DFT results

Task: estimate the DFT (r2SCAN) result for tetragonal CaRh$_4$Sb$_2$ in P4$_2$/mnm, no. 136.
Answer: states at the Fermi level 0.59 per eV per atom

Task: estimate the r²SCAN+D3(BJ)-ATM result for the (100) surface of Cu2ZrS3 in C2/m (9.1 Å film).
Answer: surface ionization energy 5.06 eV

Task: estimate the r²SCAN+rVV10 result for tetragonal SmAuSb$_2$ in P4/nmm, no. 129.
Answer: share of the equilibrium shape on {001} 6.1 %

Task: estimate the DFT (r2SCAN) result for the (10$\bar{2}$) surface of monoclinic CsLa(SO$_4$)$_2$ in P2$_1$/c, no. 14 (terminated by 2 O over O, from the bulk band edges).
Answer: surface ionization energy 7.88 eV

Q: What does AMSET without the carriers' screening of phonons (r²SCAN's bands fitted to HSE06's, with spin-orbit coupling) give for Cu3Sn2Ge3P6 in I-43m (temperature: 600, bands: hse06, carriers: electrons, doping: 19)?
A: The mobility of electrons at 600 K by AMSET is 297 cm²/(V s), the mobility of electrons at 600 K by AMSET along the second-best axis is 297 cm²/(V s), the share of polar phonons in the pure crystal's scattering of electrons at 600 K is 93 %, the rate at which polar phonons scatter electrons in the pure crystal at 600 K is 13.1 per ps, the mobility with 10¹⁹ electrons per cm³ at 600 K by AMSET is 203 cm²/(V s) and the conductivity with 10¹⁹ electrons per cm³ at 600 K by AMSET is 327 S/cm.

Task: estimate the DFT (r2SCAN) result for monoclinic Y$_3$Ir$_3$Si in C2/m, no. 12.
Answer: mean Bader charge (Y) 1.69 e, mean Bader charge (Ir) -1.97 e and mean Bader charge (Si) 0.81 e

Task: estimate the optB88-vdW result for zircon-type ScVO4 in I41/amd (at 8 GPa) (remark: without LO-TO splitting).
Answer: highest zone-center phonon frequency 955 cm-1
Measurements on ScVO4 (I41/amd) at ambient pressure find a highest zone-centre phonon of 914.2 cm⁻¹ (powder, Raman).

Q: What does DFT-PBEsol give for tetragonal Nb$_2$CoIrPd$_8$ in P$\bar{4}$m2, no. 115 (remark: doubtful)?
A: The formation energy is 0.09 eV/atom.

Task: estimate the hybrid DFT (HSE06) result for triclinic C$_{32}$H$_{34}$Cl$_4$O$_6$W$_2$ in P$\bar{1}$, no. 2.
Answer: calculated band gap 3.04 eV

Task: estimate the DFT (r2SCAN) result for Sr2HfTcO6 in Fm-3m.
Answer: electrons per atom (filled shells, Hf 5d) 1.9, band centre from the valence band top (filled shells, Hf 5d) -4.98 eV, electrons per atom (filled shells, Tc 4d) 4.8, band centre from the valence band top (filled shells, Tc 4d) -3.88 eV, electrons per atom (filled shells, O 2p) 5.1 and band centre from the valence band top (filled shells, O 2p) -4.05 eV

Q: What does r²SCAN+rVV10 give for cubic NbN (100) on PbTe (100), fit 2?
A: The shortest distance across is 2.77 Å and the interface dipole is -0.569 eV.

Q: What does r²SCAN + SOC give for monoclinic FeRhS$_4$ in P2$_1$/c, no. 14?
A: The orbital moments (spins along b, Fe) is 0.006 μB.

Q: What does r²SCAN+U give for monoclinic FeCr(PO$_4$)$_2$ in P2$_1$/m, no. 11?
A: The calculated band gap is 2.17 eV.

Task: estimate the DFT (r2SCAN) result for tetragonal YNi$_4$Zn$_2$ in I4/mmm, no. 139.
Answer: field gradient Vzz (Zn) 0.07 ×10²¹ V/m², field gradient's asymmetry (Zn) 0.00, quadrupole coupling size (Zn) 0.204 MHz and highest NQR line (Zn) 0.061 MHz

Task: estimate the DFT (r2SCAN) result for tetragonal La$_2$PdPt$_3$Si$_4$ in P$\bar{4}$m2, no. 115.
Answer: field gradient Vzz (La) 4.15 ×10²¹ V/m², field gradient's asymmetry (La) 0.39, quadrupole coupling size (La) 20.7 MHz, highest NQR line (La) 4.36 MHz, field gradient Vzz (Pd) 2.74 ×10²¹ V/m² and field gradient's asymmetry (Pd) 0.00

Task: estimate the DFT (r2SCAN) result for monoclinic Sr$_3$Au$_4$Zn$_7$ in C2/m, no. 12.
Answer: unscreened plasma energy of free electrons 4.25 eV, least unscreened plasma energy over polarisations 3.62 eV, lowest plasmon 9.88 eV, plasmonic quality −ε1/ε2 at 633 nm 0.85, sunlight absorbed by an opaque piece 30 % and daylight through a 10 nm film 29 %

Q: What does DFT (r2SCAN) give for monoclinic Zr$_2$GaSn in P2$_1$/m, no. 11?
A: The field gradient Vzz (Ga) is -4.09 ×10²¹ V/m², the field gradient's asymmetry (Ga) is 0.61, the quadrupole coupling size (Ga) is 16.9 MHz, the highest NQR line (Ga) is 8.96 MHz, the field gradient Vzz (Sn) is -6.73 ×10²¹ V/m² and the field gradient's asymmetry (Sn) is 0.38.

Q: What does MACE-MPA-0 (machine-learned potential) give for tetragonal ordered Mg$_{0.2}$Cd$_{0.8}$O in I$\bar{4}$, no. 82 (-2.25% axial strain along [001] at fixed cross-section)?
A: The lowest optical phonon at the zone centre (negative if imaginary) is 78.12 cm⁻¹.

Task: estimate the DFT (r2SCAN) result for SmMoO4Cl in C2/m.
Answer: electron Frohlich coupling 3.76, electron polaron binding 187 meV, electron polaron mass 3.4 m_e and mean longitudinal polar phonon 47 meV

Q: What does SCAN give for tetragonal NbNi$_2$In in P4/mmm, no. 123?
A: The formation energy is -0.15 eV/atom.

Task: estimate the DFT (r2SCAN) result for cubic Cu$_6$GaO$_8$ in Fm$\bar{3}$m, no. 225.
Answer: log moment slope with log volume 0.57 and hydrostatic bulk modulus 155 GPa

Task: estimate the r²SCAN+D3(BJ) result for trigonal SrPtTeO$_6$ in P312, no. 149.
Answer: lowest optical phonon at the zone centre (negative if imaginary) 130.6 cm⁻¹, mean electronic relative permittivity 4.067, long-wavelength refractive index (mean over directions) 2.017 and birefringence (extraordinary less ordinary index) -0.389

Q: What does r²SCAN+rVV10 give for orthorhombic BaAg$_2$Se$_2$ in Pnma, no. 62?
A: The energy above hull is 0.0 meV/atom, the cohesive energy is 3.84 eV/atom and the density is 6.67 g/cm³.

Task: estimate the rVV10 result for tetragonal Ru$_2$CoPt$_4$Cu in P4/mmm, no. 123 ((001) plane strained biaxially by -0.5%).
Answer: net magnetic moment 0.56 μB/atom